Computed values

1. Hf3ZrAl8 [R3m]: DFT (r2SCAN) atomic volume 17.2 Å3/atom
2. orthorhombic holmium manganese germanide (HoMnGe) [No. 62]: DFT (r2SCAN) atomic volume 19.5 Å3/atom; vs expt.: volume 19.36 Å³/atom (diffraction)
3. Pb4Zr3O10 [I4/mmm]: DFT (PBEsol) atomic volume 14.7 Å3/atom
4. Ta2W3 [I4/mmm]: hybrid DFT (HSE06) atomic volume 16.6 Å3/atom
5. Na2PbMnBr8 [P2/m]: r2SCAN+U+rVV10 atomic volume 29.5 Å3/atom
6. B4N2PAs [Cm]: DFT (r2SCAN) atomic volume 9.3 Å3/atom
7. tetragonal BaTiO3: rigid-ion Morse (force field) (remark: doubtful) atomic volume 12.8 Å3/atom; vs expt.: volume 12.81 Å³/atom (298 K, diffraction)
8. monoclinic Na22Sb7S31 [No. 3]: DFT (r2SCAN) atomic volume 24.7 Å3/atom